BaLa2PtO5 (space group P4/mbm), Va_La defect / HSE06 / (2−/3−) thermodynamic transition level above the valence band edge: 0.67 eV / (2−/3−) thermodynamic transition level below the conduction band edge: 3.00 eV
Ag2SeO4 (space group Fddd), (010) slab, top layer 2 O, then Ag, from the bulk band edges / HSE06 / surface ionisation energy: 7.43 eV
Na2PmDyTe4 (space group P2/m) / r²SCAN+rVV10 shifted to the HSE06 gap / long-wavelength limit of the optical refractive index n∞: 2.64 / ε∞: 6.98 / refractive index n (λ = 589 nm): 3.02 / long-wavelength birefringence: 0.180 / Δn(589 nm): 0.340 / photon energy at which the direct absorption coefficient reaches 1 μm⁻¹: 2.73 eV
HfZrTi2Se2Te6 (space group Pm) / MVS / DOS near EF (about ±0.4 eV): 0.345 states/eV per atom
V3CrGa2N2 (space group P3m1) / r²SCAN / ħω_p: 2.23 eV / √⟨v_F²⟩: 2.09 ×10⁵ m/s / bulk resistivity × electron mean free path: 23.0 ×10⁻¹⁶ Ω m² / lowest Drude plasma frequency: 0.81 eV / max. plasma freq.: 2.67 eV / product of resistivity and electron mean free path along the most favourable axis: 16.5 ×10⁻¹⁶ Ω m²
PdTeSe (space group Pmn21) / r²SCAN / ħω_p: 3.63 eV / √⟨v_F²⟩: 5.23 ×10⁵ m/s / bulk resistivity × electron mean free path: 21.3 ×10⁻¹⁶ Ω m² / lowest Drude plasma frequency: 2.68 eV / max. plasma freq.: 4.05 eV / product of resistivity and electron mean free path along the most favourable axis: 16.9 ×10⁻¹⁶ Ω m²
SrInS2Cl (space group C2/m) / GW (G₀W₀@r²SCAN) / calculated electronic band gap: 3.29 eV
Hf2NiRuSb2 (space group I-42d) / r²SCAN shifted to the HSE06 gap / calculated absorption threshold measured from the band-gap energy: 0.70 eV / photon energy at which the direct absorption coefficient reaches 10 μm⁻¹: 1.88 eV / coefficient of direct absorption for 589 nm light: 17 per μm / ideal solar conversion efficiency of a 0.5 micron thick PV cell without phonon-assisted absorption: 14.2 %
V2PdPt (space group Cmmm) / r²SCAN / electronic density of states N(EF) with SO coupling: 0.91 per eV per atom
MnFeIrGe (space group Pmn21) / r²SCAN / ħω_p: 2.57 eV / √⟨v_F²⟩: 2.51 ×10⁵ m/s / bulk resistivity × electron mean free path: 20.7 ×10⁻¹⁶ Ω m² / lowest Drude plasma frequency: 2.37 eV / max. plasma freq.: 2.89 eV / product of resistivity and electron mean free path along the most favourable axis: 16.7 ×10⁻¹⁶ Ω m²
Bi4In2S9 (space group P-3c1), T = 300 K / r²SCAN+rVV10 / κph ∥ a: 1.2 W/mK / phonon thermal conductivity along b: 1.2 W/mK / lattice thermal conductivity κl in the c direction: 1.4 W/mK
Na4Sc3InSi8O24 (space group P2) / HSE06 / calculated energy gap including spin-orbit interaction: 6.65 eV
VZn2 (space group I4/mmm) / r²SCAN (remark: The state that began with all its spins parallel has lost its moments, and lies 141 meV per spin above this order in r2SCAN, which is far less than parallel spins do in the model. So its spins don't follow the model, and none of these values can be relied on) / AFM–PM transition temperature TN: 732 K / mean-field ordering temperature: 1430 K / Curie–Weiss temperature: -1650 K / spin-wave bandwidth: 537 meV / maximum spin wave speed c_max: 180 km s⁻¹
Ba5In4Te4S7 (space group Imm2) / r²SCAN+rVV10 / E_hull: 1 meV/atom / cohesive energy: 4.23 eV atom⁻¹ / ρ_calc: 4.94 g cm⁻³ / formation energy with SOC: -1.567 eV atom⁻¹
Sc5Se2 (space group C2/c) / r²SCAN / number of 3d electrons per scandium atom in filled states: 1.9 / band center ε_3d − EF of occupied Sc states: -1.34 eV / number of 4p electrons per selenium atom in filled states: 4.7 / band center ε_4p − EF of occupied Se states: -5.22 eV
β-LiGaO2 / PBE0 / a: 5.405 Å / b: 6.358 Å / c-axis lattice parameter: 5.015 Å; vs experimental value: a = 5.406, b = 6.38, c = 5.013 Å (beta, orthorhombic, Pna2_1 setting, X-ray powder diffraction, on the paper's own axes)
Li4PmTm3Se8 (space group R-3m) / r²SCAN / DOS effective mass md* of the conduction band: 0.94 m0 / 300 K effective density of conduction-band states NC: 2.3e+19 cm⁻³ / energy of the next conduction band above the lowest one: 0.00 eV / effective hole mass: 0.78 m0 / hole density-of-states effective mass: 2.2 m0 / effective density of states for holes at T = 300 K: 8.2e+19 cm⁻³
Pb2UO5 (space group C2/c) / HSE06 / calculated Eg^dir: 3.10 eV / calculated energy gap including spin-orbit interaction: 2.85 eV
NaSi5As2 (space group C2/m) / r²SCAN / formation enthalpy: -0.18 eV atom⁻¹
Ta12Sn3Bi (space group Pmmm), 119Sn Mössbauer spectrum / r²SCAN / average isomer shift relative to CaSnO3 or SnO2: 1.24 mm/s
Sr3CaS3O (space group Amm2) / r²SCAN+D3(BJ)-ATM / CBM effective mass: 0.50 m0
BN (space group F-43m), C on B's site next to C on N's site / r²SCAN / lowest energy found at a separation of 2.99 Å relative to the nearest-neighbor pair (charge state 0): 1.40 eV
RbLi2AgBr4 (space group I-42m) / HSE06 / calculated electronic band gap: 4.42 eV
CsRb2Ca2Cl7 (space group I4/mmm) / r²SCAN+rVV10 / valence-band separation Ev1 − Ev2: 0.00 eV